Q: What does r²SCAN give for Ca1 Mn2 P2 in I4/mmm?
A: The largest site-resolved magnetic moment is 3.52 μ_B, the μ_0M_s is 0.00 T and the FM stabilisation energy against the most favourable competing order is -307.8 meV per magnetic atom.
In experiments on Ca1 Mn2 P2 (P-3m1), the ordered moment is 4.2 μB (for Mn, give or take 0.5, at a low temperature, by neutron diffraction, on a single crystal).

Q: What does r²SCAN give for Cd1 Fe7 N2 in P4/mmm (remark: the magnetic order is undecided)?
A: The largest site-resolved magnetic moment is 3.00 μ_B, the μ_0M_s is 1.85 T, the magnitude of the spin polarization at the Fermi level is 76 % and the FM stabilisation energy against the most favourable competing order is 1 meV per magnetic atom.

Task: estimate the GGA-PBE result for EuRe4B4 in P42/n.
Answer: largest site-resolved magnetic moment 6.52 μ_B, μ_0M_s 0.00 T, magnitude of the spin polarization at the Fermi level 0.0 % and FM stabilisation energy against the most favourable competing order -1 meV per magnetic atom

Task: estimate the r2SCAN+rVV10 result for Cl6 Ni1 Re1 in Fdd2.
Answer: largest site-resolved magnetic moment 1.79 μ_B, μ_0M_s 0.06 T and FM stabilisation energy against the most favourable competing order -42.3 meV per magnetic atom

Task: estimate the GGA-PBE result for UN (uranium nitride) in Fm-3m.
Answer: largest site-resolved magnetic moment 1.06 μ_B, μ_0M_s 0.53 T, magnitude of the spin polarization at the Fermi level 66 % and FM stabilisation energy against the most favourable competing order 17 meV per magnetic atom
As measured, it has an ordered moment of 0.75 μB (for U).

Task: estimate the r²SCAN result for Ba2 Fe1 O6 Ru1 in R3m.
Answer: largest site-resolved magnetic moment 3.69 μ_B, μ_0M_s 0.00 T, magnitude of the spin polarization at the Fermi level 0.0 % and FM stabilisation energy against the most favourable competing order -18 meV per magnetic atom

Task: estimate the r²SCAN result for Th2Co14Ni3 in R-3m.
Answer: largest site-resolved magnetic moment 1.90 μ_B, μ_0M_s 1.12 T, magnitude of the spin polarization at the Fermi level 64 % and FM stabilisation energy against the most favourable competing order 101 meV per magnetic atom

Task: estimate the r²SCAN result for Ag1 Cl3 Co2 Se1 in R-3m (remark: the magnetic order is undecided).
Answer: largest site-resolved magnetic moment 2.58 μ_B and μ_0M_s 0.00 T

Task: estimate the r2SCAN+rVV10 result for Cs2 I6 Re1 in Fm-3m.
Answer: largest site-resolved magnetic moment 2.12 μ_B, μ_0M_s 0.00 T and FM stabilisation energy against the most favourable competing order -16 meV per magnetic atom

Q: What does r2SCAN+U give for Co1 Li2 O3 in Cmc21?
A: The largest site-resolved magnetic moment is 2.91 μ_B, the μ_0M_s is 0.00 T and the FM stabilisation energy against the most favourable competing order is -195.7 meV per magnetic atom.

Task: estimate the r²SCAN result for CeNiPd4As3 in Cmcm.
Answer: largest site-resolved magnetic moment 1.15 μ_B, μ_0M_s 0.00 T, magnitude of the spin polarization at the Fermi level 0.0 % and FM stabilisation energy against the most favourable competing order 0.0 meV per magnetic atom

Q: What does B3LYP give for Cl4 Cu3 in I-42m?
A: The largest site-resolved magnetic moment is 0.23 μ_B and the μ_0M_s is 0.01 T.